First-principles data

compound; symmetry; case; experimental value; theory; remark; result
Ca-Ni-Ga compound CaNiGa2; Cmcm; -; -; r2SCAN+DMFT at 600 K with a fixed double counting; -; magnetic ions' share of the states at the poorer edge of the gap by DMFT, taken as 0 if there is no gap or a wide band sets it 0.00 %
lanthanum zinc phosphide (LaZn3P3); P63/m; -; -; r2SCAN; has imaginary modes; "electronic permittivity 10.6; ionic permittivity 9.70; refractive index 3.26; birefringence 0.195; reflectance below the gap 0.282; electronic polarisability 28.7 Å³ per formula unit"
Ba3NiRu2O9; P63/mmc; 99Ru Mössbauer spectrum; -; r2SCAN; -; "isomer shift against Ru metal (Ru) 0.00 mm/s; quadrupole coupling (Ru) -0.08 mm/s; field gradient Vzz (Ru) -0.97 ×10²¹ V/m²; field gradient's asymmetry (Ru) 0.18"
half-Heusler TiPtSn; -; -; -; r2SCAN; -; "powder d 39.3 pm/V; largest d with pump and harmonic polarised alike 53.8 pm/V; refractive index 4.268; Miller ratio 0.008 pm/V"
Ti-Nb compound TiNb2; Cmcm; (100)-plane biaxial strain: -2%; -; HSE06; -; "density of states within about 0.2 eV of the Fermi level 1.047 states/eV per atom; energy relative to the unstrained cell 10.70 meV/atom; mean in-plane stress, positive in tension -4.132 GPa"
L21 Pd2MnIn; -; -; -; r2SCAN; -; "unscreened plasma energy of free electrons 7.33 eV; lowest plasmon 11.99 eV; plasmonic quality −ε1/ε2 at 633 nm 0.67; sunlight absorbed by an opaque piece 33 %; daylight through a 10 nm film 47 %; mean interband ε2 from 800 to 2500 nm 6.0"
C11H11ClN2O2S; P-1; -; -; r2SCAN+rVV10; -; "hole mass (at 2° from [110]) 1.5 m_e; hole mass (at 10° from [011]) 30 m_e; hole mass (at 29° from [1−11]) 45 m_e"
lanthanum niobium germanide (LaNbGe); P4/nmm; -; -; r2SCAN; -; volume 23.8 Å³ per atom
CuPt-ordered In2AsP; R3m; As vacancy, in the growth that favours it most; -; r2SCAN+rVV10 with HSE06 band edges; -; formation energy with Fermi level in mid gap 1.89 eV
ordered In0.875Al0.125P; F-43m; -; -; r2SCAN+rVV10 and r2SCAN; -; "electron Frohlich coupling 0.146; electron polaron binding 6.3 meV; electron polaron mass 0.11 m_e; hole Frohlich coupling 0.335; hole polaron binding 15 meV; hole polaron mass 0.61 m_e"
Li-Hf-Pd-In compound LiHfPdIn; F-43m; -; -; HSE06; -; calculated band gap 0.78 eV
CsAgF3; I4/mcm; -; -; r2SCAN; -; "energy above hull 0.0 meV/atom; cohesive energy 3.32 eV/atom; density 5.54 g/cm³"
cesium scandium plutonium oxide (Cs2ScPu3O12); C2/m; -; -; r2SCAN+U; -; "nearest neighbours (Pu–O) 1.88 Å; nearest neighbours (Sc–O) 2.07 Å; nearest neighbours (Cs–O) 3.33 Å"
Fe-Pt-Ag compound Fe4Pt5Ag; P4/mmm; -; -; r2SCAN + SOC; -; "magnetic anisotropy constant 6.51 MJ/m³; magnetic anisotropy energy 1.5 meV per magnetic atom; magnetic anisotropy field 14 T; magnetic hardness parameter 2.43; bound on the energy product 275 kJ/m³; spin magnetisation 1.18 T"
strontium calcium titanium oxide (Sr3CaTi4O12); C2; (11-3) face; -; r2SCAN+rVV10; -; surface energy 1.44 J/m²
yttrium gallium sulfide (Y2GaS); Cmcm; -; -; r2SCAN; -; "field gradient Vzz (Ga) -4.72 ×10²¹ V/m²; field gradient's asymmetry (Ga) 0.33; quadrupole coupling size (Ga) 19.5 MHz; highest NQR line (Ga) 9.95 MHz; field gradient Vzz (S) -3.04 ×10²¹ V/m²; field gradient's asymmetry (S) 0.20"
half-Heusler YAuSn; -; -; -; HSE06; -; calculated band gap 0.19 eV
K2Cd2OSe2; C2/m; at 300 K; -; r2SCAN+rVV10; -; "lattice thermal conductivity 1.2 W/(m K); isotopically pure lattice thermal conductivity 1.3 W/(m K); lattice thermal conductivity in 100 nm grains 0.96 W/(m K); lattice thermal diffusivity 0.79 mm²/s; isochoric heat capacity 1.59 MJ/(m³ K); heat capacity weighted anharmonic linewidth percent of frequency 5.4"
A15 Nb3Ge; Pm-3n; +3% axial strain in the [001] direction; unstrained Nb3Ge (Pm-3n): volume = 17.25 Å³/atom (diffraction); PBEsol; -; volume 16.8 Å³ per atom
YOsO4; P2/c; -; -; r2SCAN; -; magnetic moment 0.00 μB per atom
RbCd4P3; R-3m; -; -; r2SCANh; -; calculated band gap 0.74 eV
L12 CoPt3; -; (111) face, 11.1 Å thick layer; -; vdW-DF-cx+SOC; -; magnetic moment 0.69 μB per atom
Ga2AlAsTe3; Cm; hole carriers; -; r2SCAN + SOC; The undoped crystal's own electrons and holes change the coefficient by 10 μV/K or more up to 10¹⁹ per cm³ at 600 K and up to 10¹⁹ at 900 K, and the second set's often at heavier doping and lower temperature too. Those values, of which some even have their sign reversed, hang on the gap, and on giving electrons and holes the same relaxation time. r2SCAN usually makes a gap too narrow. HSE06 gives these bands a gap of 0.75 eV; "Seebeck coefficient at 900 K (doping 1e+18 per cm³) -108 μV/K; Seebeck coefficient at 900 K (doping 1e+19 per cm³) 95 μV/K; Seebeck coefficient at 900 K (doping 1e+20 per cm³) 237 μV/K; Seebeck coefficient at 900 K (doping 1e+21 per cm³) 70 μV/K"
Cs2RbSiF7; Cmmm; -; -; r2SCAN + SOC; -; r2SCAN gap with the coupling 6.59 eV